DFT results

Q: What does DFT (PBEsol) give for GaAgFr2F6 (Fm-3m, #225)?
A: The formation energy from the elements is -2.4 eV atom⁻¹.

Q: What does r²SCAN+rVV10 give for C12H22O2 (P2_1, #4)?
A: The hole effective mass along the a axis is 2.3 m_0 and the mh* (∥ b) is 10 m_0.

Task: estimate the hybrid DFT (HSE06) result for the point defect Al_{Si} in GaLiSi2O6 clinopyroxene (C2/c, #15) (remark: The perfect crystal gains by a distortion that a defect or a carrier set off in another calculation, so it is probably unstable at 0 K, and these numbers are for the undistorted form).
Answer: (-/0) defect level above the top of the valence band 1.45 eV and (-/0) defect level below the bottom of the conduction band 5.07 eV

Task: estimate the DFT (r2SCAN) result for ordered FeRh2In0.5Al0.5 (P4/mmm, #123).
Answer: Fe 3d contribution to N(EF) in states per eV per Fe atom 0.59, Rh 4d contribution to N(EF) in states per eV per Rh atom 0.37, In 5s contribution to N(EF) in states per eV per In atom 0.020, In 5p contribution to N(EF) in states per eV per In atom 0.18 and Al 3p contribution to N(EF) in states per eV per Al atom 0.19

Q: What does HLE17 give for ordered AuInSe1.5S0.5 (Pm, #6)?
A: The calculated band gap Eg is 1.9 eV.

Task: estimate the r²SCAN+rVV10 result for Tl2Sr3I8 (C2/m).
Answer: formation energy from the elements -1.5 eV atom⁻¹

Q: What does r²SCAN+U give for RbMnP2O8 (P-1, #2)?
A: The distance to the convex hull is 92 meV per atom and the density is 3.30 g/cm³.

Task: estimate the r²SCAN+rVV10 result for C22H28Cd3N2O14P2 (P-1, #2).
Answer: elastic modulus c24 -0.1 GPa, elastic modulus c25 -7.3 GPa, elastic modulus c26 15.3 GPa, elastic modulus c34 -2.8 GPa, elastic modulus c35 -6.4 GPa and elastic modulus c36 7.1 GPa

Task: estimate the DFT (r2SCAN) result for TiTa2SiC4 (P3m1, #156).
Answer: lowest q = 0 optical phonon frequency ν_opt (minus sign if imaginary) 64.86 1/cm

Q: What does DFT (r2SCAN) give for SrCuSe2O6 (C2/c, #15) (at 600 kelvin)?
A: The κ-weighted median phonon group velocity for transport along the least conductive direction is 1.3 km s⁻¹ and the median lifetime of the phonons responsible for heat conduction along the hardest heat-flow direction is 4.0 ps.

Q: What does vdW-DF3-opt2 give for GeP2 (germanium diphosphide) (Pa-3, #205) (under 16 GPa)?
A: The lowest q = 0 optical phonon frequency ν_opt (minus sign if imaginary) is 90.85 1/cm.

Q: What does DFT (r2SCAN) give for SnCdBr6 (P3, #143)?
A: The volume is 31 Å³/atom.

Task: estimate the r²SCAN+rVV10 result for GaFrP (Immm, #71).
Answer: Ga 4s contribution to N(EF) in states per eV per Ga atom 0.012, Ga 4p contribution to N(EF) in states per eV per Ga atom 0.42 and P 3p contribution to N(EF) in states per eV per P atom 0.29

In experiments on Ti2Co (Fd-3m), the volume is 12.70 Å³/atom (diffraction).
Task: estimate the hybrid DFT (HSE06) result for Ti2Co (I4/mmm).
Answer: volume 15 Å³/atom

Q: What does DFT (r2SCAN) give for InGa14Bi (Amm2)?
A: The plasma energy is 6.10 eV, the root mean square (RMS) electron velocity on the Fermi surface is 8.62 ×10⁵ m/s, the ρ0 × λ is 12.3 ×10⁻¹⁶ Ω m², the smallest intraband plasma frequency is 5.86 eV, the highest plasma frequency ωp in any direction is 6.45 eV and the ρ0λ along the best axis is 11.0 ×10⁻¹⁶ Ω m².

Q: What does DFT (r2SCAN) give for the (100) face of YSrCl5 (C2/c, #15)?
A: The surface energy σ is 0.2 J/m².

Q: What does DFT (r2SCAN) give for Tb3CuAl3Ge2 (P-62m)?
A: The shear modulus G is 56.5 GPa, the E-modulus is 140 GPa, the transverse contraction ratio is 0.24, the density is 7.19 g/cm³, the bulk modulus of elasticity is 89.6 GPa and the universal elastic anisotropy index is 0.70.

Task: estimate the r²SCAN+U result for Al2CoTeO8 (Cmmm, #65).
Answer: bulk elastic modulus 227 GPa

Task: estimate the DFT (r2SCAN) result for Zr6C5 (C2/m, #12).
Answer: plasma energy 3.45 eV, root mean square (RMS) electron velocity on the Fermi surface 5.24 ×10⁵ m/s, ρ0 × λ 22.4 ×10⁻¹⁶ Ω m², smallest intraband plasma frequency 2.92 eV, highest plasma frequency ωp in any direction 3.88 eV and ρ0λ along the best axis 17.9 ×10⁻¹⁶ Ω m²

Q: What does PET-OMat-S (machine-learned potential) give for Na2CsSbSe4 (I-42m, #121)?
A: The formation energy from the elements is -0.8 eV atom⁻¹.

Q: What does DFT (r2SCAN) give for Ga3Fe2La3 (C2/m, #12)?
A: The plasma energy is 2.56 eV, the root mean square (RMS) electron velocity on the Fermi surface is 3.19 ×10⁵ m/s, the ρ0 × λ is 26.1 ×10⁻¹⁶ Ω m², the smallest intraband plasma frequency is 2.49 eV, the highest plasma frequency ωp in any direction is 2.62 eV and the ρ0λ along the best axis is 25.3 ×10⁻¹⁶ Ω m².

Q: What does DFT (r2SCAN) give for Mg8Ir2Au (C2/m)?
A: The Ir 5d contribution to N(EF) in states per eV per Ir atom is 0.37 and the Au 5d contribution to N(EF) in states per eV per Au atom is 0.041.

Q: What does DFT (r2SCAN) give for LiMg(SO4)F (P-1)?
A: The electron occupation of the 3p subshell per sulfur atom is 1.2, the occupied S 3p band center relative to the valence band maximum is -6.08 eV, the electron occupation of the 2p subshell per oxygen atom is 5.0, the occupied O 2p band center relative to the valence band maximum is -2.74 eV, the electron occupation of the 2p subshell per fluorine atom is 5.9 and the occupied F 2p band center relative to the valence band maximum is -2.75 eV.

Task: estimate the r²SCAN+rVV10 result for BiZn2CaSb (P3m1, #156).
Answer: volume 26 Å³/atom

Task: estimate the DFT (r2SCAN) result for AgV4S8 (F-43m).
Answer: g(EF) 0.74 per eV per atom

Q: What does DFT (r2SCAN) give for Hf3TiP4 (P3m1)?
A: The Fermi-level density of states g(EF) in the presence of SOC is 0.30 per eV per atom and the cohesive energy with SOC is 5.93 eV atom⁻¹.

Q: What does DFT (r2SCAN) give for Ca2NiAu3Al4 (P-4m2)?
A: The shortest Au–Al bond length is 2.48 Å, the shortest Ni–Al bond length is 2.48 Å and the shortest Ca–Au bond length is 3.25 Å.

Task: estimate the r²SCAN+rVV10 result for Ca2As (I4/mmm, #139).
Answer: shear modulus G 35.4 GPa, E-modulus 83.0 GPa, transverse contraction ratio 0.17, density 3.19 g/cm³, bulk modulus of elasticity 40.9 GPa and universal elastic anisotropy index 0.15

Task: estimate the mBEEF result for Al4AgMg (C2/m, #12) (under biaxial strain of +0.8% in the (001) plane).
Answer: calculated band gap Eg 0.0 eV

Q: What does revTPSS give for Ga3Rh2Ru (P4/mmm, #123)?
A: The DOS near EF (about ±0.2 eV) is 0.298 states/eV per atom.

Q: What does hybrid DFT (HSE06) give for Cl migration by the vacancy mechanism in LaAlO3 (R-3c) (rhombohedral, on O's site, paired with a vacancy of O, charge +3) (remark: The guest and the vacancy have formal charges of one sign, so they may repel, and be kept together only by the definition)?
A: The ΔEm for 3D migration is 0.93 eV and the energy at the top of the highest solute-atom jump is 0.93 eV.

Q: What does hybrid DFT (HSE06) give for the point defect Hf_{Zr} in a-ZrSiO4 (remark: this method failed its lab check; a learned potential made the glass)?
A: The standard deviation of the (+1/0) charge transition level above the VBM across sites is 0.24 eV.